First-principles data

[B3PW91] Cs2KRbTe2 (P-4m2) (remark: doubtful: it includes the strain energy of another functional's geometry): energy of mixing from CsRbTe and CsKTe in the F-43m structure = 0.516 meV/atom
[rev-vdW-DF2] HfAg2 (P4/nmm), at 5 GPa: volume = 18.0 Å³/atom
[r2SCAN+rVV10 with HSE06 band edges] Fm-3m Pb(100) on C2/m As2Te3(201) (remark: this method failed a lab check: a barrier's change between two metals on one substrate): electron barrier = 0.02 eV, hole barrier = 0.65 eV
[r2SCAN+rVV10 shifted to the HSE06 gap] Li3La2NpSe6 (C2/m): onset of direct absorption at 10 per μm = 2.66 eV, efficiency of an ideal solar cell 0.5 μm thick by direct absorption = 17.7 %
[DFT-r2SCAN] LaAg5F8 (I-4m2): energy above hull = 41 meV/atom, cohesive energy = 3.88 eV/atom, density = 6.45 g/cm³
[DFT-r2SCAN] Eu2ZnO2BrCl (I4mm): electron effective mass = 0.43 m_e
[DFT-HSE06] InPuO4 (Cmmm): calculated least direct gap = 2.52 eV
[r2SCAN+rVV10 with HSE06 band edges] P63/mmc Ti3AlC2(0001) on Fm-3m Li2Se(111) (remark: this method failed a lab check: a barrier's change between two metals on one substrate): electron barrier = 0.36 eV, hole barrier = 3.32 eV
[DFT-r2SCAN] CdSnF6 (R-3): highest phonon frequency = 631 cm-1, highest longitudinal phonon frequency at gamma = 628 cm-1, mean phonon frequency = 264 cm-1, Debye temperature of the mean phonon frequency = 507 K, widest phonon gap = 134 cm-1, zero point energy = 49.1 meV/atom
[DFT-r2SCAN] Ti4Ta4Mo3 (C2/m): colour CIELAB (L*) = 79, colour CIELAB (a*) = 1, colour CIELAB (b*) = 3, colour CIELAB (C*) = 3
[r2SCAN + spin-orbit coupling] Li2Pd (P6/mmm), electrons (remark: The undoped crystal's own electrons and holes change the coefficient by 10 μV/K or more up to 10²¹ per cm³ at 300 K, up to 10²¹ at 600 K and up to 10²¹ at 900 K, and the second set's often at heavier doping and lower temperature too. Those values hang on the overlap, and on giving electrons and holes the same relaxation time. HSE06 gives these bands no gap): highest power factor over relaxation time (300 K) = 1.0 ×10¹⁰ W/(m K² s), highest power factor over relaxation time (600 K) = 3.7 ×10¹⁰ W/(m K² s), highest power factor over relaxation time (900 K) = 8.1 ×10¹⁰ W/(m K² s)
[DFT-r2SCAN] CuIn5S8 (F-43m), at 300 K: cubic forces at classical thermal displacements percent of harmonic = 20, four phonon percent of heat carrying phonons scattering = 10, tunnelling percent of conductivity = 8
[DFT-r2SCAN] ZrVZn4 (F-43m): elastic constant (C11) = 207 GPa, elastic constant (C12) = 69.9 GPa, elastic constant (C44) = 70.9 GPa
[DFT-r2SCAN] TlBi (P21/m): resistivity at 300 K = 72.6 μΩ cm
[DFT-r2SCAN] YNb2Ir2 (I4/mmm): electrons per atom (filled shells, Y 4d) = 1.9, band centre from the Fermi level (filled shells, Y 4d) = -2.31 eV, electrons per atom (filled shells, Nb 4d) = 4.2, band centre from the Fermi level (filled shells, Nb 4d) = -2.97 eV, electrons per atom (filled shells, Ir 5d) = 7.8, band centre from the Fermi level (filled shells, Ir 5d) = -3.82 eV
[DFT-r2SCAN] Sc7Rh2Bi2 (Imm2): volume = 22.9 Å³/atom
[DFT-HSE06] CaPdF5 (Immm): electronic permittivity = 3.11, refractive index = 1.76, birefringence = 0.548, reflectance below the gap = 0.076, electronic polarisability = 10.7 Å³ per formula unit
[vdW-DF-cx] IrAl3 (P-3m1): density of states within about 0.2 eV of the Fermi level = 0.412 states/eV per atom
[r2SCAN+U] Ag2Mn3Cl8 (R-3m): magnetic moment = 0.00 μB/atom
[DFT-r2SCAN] NbFeRuIr (Pmmm): states at the Fermi level per eV per atom of its element (Nb 4d) = 0.36, states at the Fermi level per eV per atom of its element (Fe 3d) = 0.77, states at the Fermi level per eV per atom of its element (Ru 4d) = 0.57, states at the Fermi level per eV per atom of its element (Ir 5d) = 0.34
[r2SCAN + spin-orbit coupling] CuPt2S4 (P2/m), electrons (remark: The undoped crystal's own electrons and holes change the coefficient by 10 μV/K or more up to 10¹⁹ per cm³ at 600 K and up to 10²⁰ at 900 K, and the second set's often at heavier doping and lower temperature too. Those values hang on the gap, and on giving electrons and holes the same relaxation time. r2SCAN usually makes a gap too narrow. HSE06 gives these bands a gap of 0.98 eV): highest power factor over relaxation time (with a coefficient of at least 100 microvolt per K, 300 K) = 14 ×10¹⁰ W/(m K² s)
[DFT-r2SCAN] Pb5Zr3Ti2O15 (Cmm2) (remark: signs depend on the cell's orientation): second-harmonic coefficient (d31) = 10.7 pm/V, second-harmonic coefficient (d32) = 10.3 pm/V, second-harmonic coefficient (d33) = 0.00 pm/V
[DFT-PBEsol] MgPd2Cu (P4/mmm), neutral Mg vacancy, 32-atom cell: density of states within about 0.4 eV of the Fermi level = 0.330 states/eV per atom
[DFT-r2SCAN] SrNdGaO4 (I4mm), (110) surface (remark: 4f levels left out): surface ionization energy = 6.02 eV
[r2SCAN+U+rVV10] Mg2VBr6 (P-31m): electron effective mass = 5.60 m_e
[r2SCANh, Reuss's bound, as under hydrostatic pressure] brucite Mg(OH)2 (P-3m1): bulk modulus = 47 GPa [measured: bulk modulus = 39.6 GPa (brucite (CdI2-type, trigonal), 300 K, synchrotron powder X-ray diffraction under pressure)]
[an estimate of Ce³⁺'s light (PBEsol ΔSCF and a learned potential's force constants, scaled to measurement)] LaAg(CO3)2 (Pmc21) (remark: in a strongly distorted host): estimated energy of Ce³⁺'s 5d-4f emission = 3.35 eV
[DFT-r2SCAN] V11Ru (Immm): interband ε2 (0.5 eV) = 62, interband ε2 (0.75 eV) = 26, interband ε2 (1 eV) = 19, interband ε2 (1.25 eV) = 20, interband ε2 (1.5 eV) = 26, interband ε2 (2 eV) = 27
[DFT-r2SCAN] BaCa2In6O12 (P-6): vibrational free energy (50 K) = 56 meV/atom, vibrational free energy (100 K) = 54 meV/atom, vibrational free energy (200 K) = 44 meV/atom, vibrational free energy (298 K) = 25 meV/atom, vibrational free energy (600 K) = -70 meV/atom, vibrational free energy (1000 K) = -254 meV/atom
[r2SCAN+rVV10] Zr4AsTe5 (C2/m): interband ε2 (3 eV) = 7.7, interband ε2 (5 eV) = 9.3
[r2SCAN+rVV10] BiAsTe3 (P21/m): elastic constant (C44) = 17.3 GPa, elastic constant (C55) = 11.9 GPa, elastic constant (C66) = 13.5 GPa, elastic constant (C15) = 3.9 GPa, elastic constant (C25) = 1.3 GPa, elastic constant (C35) = 2.1 GPa
[HSE06 + spin-orbit coupling] AgCu2PSe4 (I-42m), electrons: Seebeck coefficient at 300 K (doping 1e+18 per cm³) = -245 μV/K, Seebeck coefficient at 300 K (doping 1e+19 per cm³) = -94 μV/K, Seebeck coefficient at 300 K (doping 1e+20 per cm³) = -69 μV/K, Seebeck coefficient at 300 K (doping 1e+21 per cm³) = -34 μV/K